We ran hybrid DFT (HSE06) on Sr2CuN2 [I4/mmm] and found that its calculated bandgap is 0.0 eV.
When SrPb2Br6·5H2O [C2/c] is calculated with DFT (r2SCAN), the calculated direct gap Eg^dir is 4.11 eV and the bandgap calculated with spin–orbit coupling (SOC) is 3.24 eV.
We ran r²SCAN+U on VO₂ [Pbca, no. 61] (600 K) (remark: These force constants put the top of the spectrum at 813 cm⁻¹, where frozen waves give 856, so the fit is doubtful) and found that its κL along a in a single 100 nm grain is 5.1 W m⁻¹ K⁻¹, its b-axis lattice thermal conductivity of a single 100 nm grain is 4.6 W m⁻¹ K⁻¹ and its κL along c in a single 100 nm grain is 5.5 W m⁻¹ K⁻¹.
We ran DFT (r2SCAN) on Gd3VO7 [C2221] and found that its E_above_hull is 75 meV atom⁻¹, its crystal binding energy relative to isolated atoms is 6.72 eV/atom and its D_calc is 7.27 g/cm^3.
When Ni2GaSiGe2 [P1] is calculated with hybrid DFT (HSE06) (remark: doubtful: it includes the strain energy of another functional's geometry), the formation energy per atom is -0.3 eV/atom.
When PdGeO₄ [P2/m, no. 10] is calculated with DFT (r2SCAN), the total magnetic moment per atom is 0.0 μB per atom.
We ran DFT (r2SCAN) on NiTi3S6 [P-31c] and found that its V/N is 17 Å3/atom. When NiTi3S6 (P-31c) is measured, the volume is 16.95 Å³/atom (diffraction).
When SrCu₂Sb₂ [P4/nmm, no. 129] is calculated with DFT (r2SCAN), the ε2 at 3 eV excluding the intraband (Drude) term is 16 and the ε2 at 5 eV excluding the intraband (Drude) term is 6.9.
We ran Stillinger-Weber (force field) on Cd₃Zn₃SeTe₅ [P3m1, no. 156] (at 1 gigapascals) and found that its lowest ω_opt(Γ) (< 0 if imaginary) is 27.42 cm^-1.
When TaV4W [F-43m] is calculated with DFT (r2SCAN), the calculated bandgap is 0.0 eV.
When Sn₃S₄Te₂ [P3m1, no. 156] (ε_biax = -1% in the (0001) plane) is calculated with r²SCAN+D3(BJ), the DOS within ~0.2 eV of EF is 0.240 states/eV per atom, the strain-induced change in total energy is 1.843 meV atom⁻¹ and the mean in-plane stress σ∥ (positive = tensile) is -1.147 GPa.
When Sr₄FeRuO₈ [Cmmm, no. 65] is calculated with r²SCAN+U, the V/N is 14 Å3/atom.
When a LaMg₂(100)/indium phosphide (110) stack is calculated with r²SCAN+rVV10, the minimum distance across the interface d_min is 2.58 angstrom and the interface dipole Δ is -1.54 eV.
We ran r²SCAN+rVV10 on BaAg₂SiTeS₃ [P1, no. 1] and found that its CBM effective mass is 0.48 m_0.
We ran DFT (r2SCAN) on AgBSe₂ [I4̄2d, no. 122] and found that its average phonon frequency of the Ag atoms is 76 cm^-1, its average phonon frequency of the B atoms is 506 cm^-1 and its average phonon frequency of the Se atoms is 172 cm^-1.
When wurtsalt ZnZrN₂ is calculated with an optimally tuned hybrid (PBE-based, with a spin-orbit correction), the calculated band gap indirectness (E_dir − Eg) from the optimally tuned hybrid is 0.67 eV.